DFT results

ZnCr(BO3)2 (R-3, no. 148) by r2SCAN+U → volume 8.8 Å³ per atom
antifluorite magnesium germanide by r2SCAN → volume 21.5 Å³ per atom
Zr5Ge3 (P63/mcm), -1% biaxial strain in the (0001) plane by PBEsol → volume 19.0 Å³ per atom
HfTi4Mo3 (R-3m, no. 166) by r2SCAN → volume 16.9 Å³ per atom
LaTaO4 (lanthanum tantalate) (I41/a, no. 88), (001) in-plane biaxial strain of +2.4% by PET-OMat-S (machine-learned potential) → volume 14.8 Å³ per atom; vs experimental value: unstrained LaTaO4 (Cmc21): volume = 13.61 Å³/atom (diffraction)
V2SiO4 (Pnma, no. 62) by r2SCAN+U → volume 11.1 Å³ per atom
Rb2PdCl3Br (Amm2) by HSE06 → volume 35.0 Å³ per atom
NiVO3 (Cc, no. 9) by r2SCAN+U → volume 9.8 Å³ per atom
Bi2CdHfS6 (Pbcn, no. 60), without spin polarization by r2SCAN+rVV10 → volume 22.8 Å³ per atom
K3Ru2Br9 (P63/m, no. 176) by r2SCAN+rVV10 → volume 28.7 Å³ per atom
BiSb3Te6 (R3m, no. 160) by r2SCAN+rVV10 → volume 33.4 Å³ per atom
Sc6Ge2SbS3 (C2/m) by r2SCAN → volume 20.2 Å³ per atom